Calculations on Y2Pd3ZnGa4 (P-4m2, no. 115) with r2SCAN meta-GGA yield a shear modulus of 23.5 GPa, a Young's modulus of 65.9 GPa, a Poisson ratio of 0.40, a density of 7.64 g/cm³, a hydrostatic bulk modulus of 110 GPa and a universal anisotropy index of 1.7.
Calculations on Ga2AlAs3 (I-4m2, no. 119) (biaxial ε∥ = +2.4%, (001) plane) with r2SCAN meta-GGA yield a lowest optical phonon at the zone centre (negative if imaginary) of 84.06 cm⁻¹.
With r2SCAN meta-GGA, we obtain for CeTiGe3 (P63/mmc) (remark: the magnetic order is undecided) a largest atomic moment of 0.92 μB, a magnetisation of 0.00 T, a size of the spin polarisation at Fermi level of 0.00 % and a lead of parallel spins over the best other order of -2 meV per magnetic atom. Measurements on it find an ordered moment of 1.5 μB (hexagonal perovskite BaNiO3-type, powder, for Ce, neutron diffraction) and a saturation moment per atom of 0.344 μB (hexagonal perovskite BaNiO3-type, 2 K, magnetization).
Calculations on C29H20CoN2O3P (C2) with r²SCAN+rVV10 yield an electrons per atom (filled shells, N 2p) of 3.6, a band centre from the valence band top (filled shells, N 2p) of -2.07 eV, an electrons per atom (filled shells, H 1s) of 0.7, a band centre from the valence band top (filled shells, H 1s) of -5.53 eV, an electrons per atom (filled shells, Co 3d) of 7.7 and a band centre from the valence band top (filled shells, Co 3d) of -1.98 eV.
Calculations on ReCl6 (R-3, no. 148) with r²SCAN+rVV10 yield a log moment slope with log volume of -0.11 and a hydrostatic bulk modulus of 17.9 GPa.
Calculations on Mg3Hf5 (Pmm2, no. 25) with r2SCAN meta-GGA yield an energy of formation of 0.06 eV per atom.
With rMS-RPBEl, we obtain for a free-standing 2D crystal of TaWS2Se2 (remark: doubtful) a work function of 5.62 eV.
With r²SCAN+rVV10, we obtain for the P42/mnm GeO2(100)/I4/mmm CaO2(001) interface a work of separation of 0.299 J/m², a shortest distance across of 2.60 Å and an interface dipole of 0.313 eV.
With r2SCAN meta-GGA, we obtain for La2Mg3Zn2 (C2/m, no. 12) an elastic constant (C46) of -6.0 GPa.
Calculations on Bi3SbO8 (P-1, no. 2) with HSE06+BSE yield a binding energy of the lowest direct exciton of 0.526 eV and an energy of the lowest bright exciton of 2.591 eV.
Calculations on Li4Ga (R-3m, no. 166) with r2SCAN meta-GGA yield a plasma frequency of 4.87 eV, a rms Fermi velocity of 6.80 ×10⁵ m/s, a resistivity times mean free path of 15.4 ×10⁻¹⁶ Ω m², a lowest plasma frequency of 3.21 eV, a highest plasma frequency of 5.51 eV and a resistivity times mean free path along best axis of 12.6 ×10⁻¹⁶ Ω m².
Calculations on Ti5In2Al (I4/mcm) with r²SCAN+rVV10 yield a largest atomic moment of 0.84 μB, a magnetisation of 0.00 T, a size of the spin polarisation at Fermi level of 0.00 % and a lead of parallel spins over the best other order of -11 meV per magnetic atom.
Calculations on valence-band holes in Au4SnP10 (R3m, no. 160) with HSE06 with spin–orbit coupling yield a Seebeck coefficient at 300 K (doping 1e+18 per cm³) of 1 μV/K, a Seebeck coefficient at 300 K (doping 1e+19 per cm³) of 4 μV/K, a Seebeck coefficient at 300 K (doping 1e+20 per cm³) of 23 μV/K and a Seebeck coefficient at 300 K (doping 1e+21 per cm³) of 27 μV/K.
With r²SCAN with HSE06 band edges, we obtain for interstitial Se in Zn4Se3S (P-43m) (in the growth that favours it most) a formation energy with Fermi level in mid gap of 2.43 eV.
With vdW-DF3-opt1, we obtain for Al3GaS4Se2 (Cm) an energy of formation of -0.99 eV per atom.
Calculations on BaCo2GeAs (I4mm, no. 107) with r2SCAN meta-GGA yield a plasma frequency of 2.90 eV, a rms Fermi velocity of 3.64 ×10⁵ m/s, a resistivity times mean free path of 22.2 ×10⁻¹⁶ Ω m², a lowest plasma frequency of 1.55 eV, a highest plasma frequency of 3.38 eV and a resistivity times mean free path along best axis of 16.4 ×10⁻¹⁶ Ω m².